First-principles data

Calculations on tetragonal O₃PbTi with r2SCAN+rVV10 yield a volume of 13 Å3/atom. In the lab, it shows a volume of 12.68 Å³/atom (298 K, diffraction).

Calculations on AlB₄Mg (space group P6/mmm) (2:2 superlattice) with PBEsol yield a volume of 9 Å3/atom.

With r2SCAN, we obtain for Sr3Ni2Ga3 (space group Cmcm) a volume of 24 Å3/atom.

Calculations on Ca₂GeS₄ (space group P2₁/m) (uniaxially strained by -1.2% along [001]) with r2SCAN yield a volume of 23 Å3/atom.

With r2SCAN, we obtain for Mg₄NiPtS₈ (space group C2/m) a volume of 19 Å3/atom.

With r2SCAN, we obtain for AlCu₈Si₂ (space group Immm) a volume of 12 Å3/atom.

Calculations on AlGa₂N₂P (space group P3m1) with PET-MAD-S 1.6 (machine-learned potential) yield a volume of 14 Å3/atom.

Calculations on Er₃Ge₁₃Os₄ (space group Pm3̄n) with r2SCAN yield a volume of 18 Å3/atom.

Calculations on Cr₄PtRh (space group F4̄3m) with LDA yield a volume of 12 Å3/atom.

With optB88-vdW, we obtain for IrMgZn₂ (space group Fm3̄m) a volume of 15 Å3/atom.

Calculations on ordered K₀.₅Na₁.₅AuAs (space group Pm) with r2SCAN yield a volume of 24 Å3/atom.

With PET-MAD-S 1.6 (machine-learned potential), we obtain for Be₃Cd₄S₆Se (space group R3m) a volume of 21 Å3/atom.

With LDA, we obtain for Cl₂ILi (space group P6₃/mmc) (external pressure of 0.5 GPa) a volume of 24 Å3/atom.

With r2SCAN, we obtain for Y3Rh2PtIn3 (space group P-62m) a volume of 21 Å3/atom.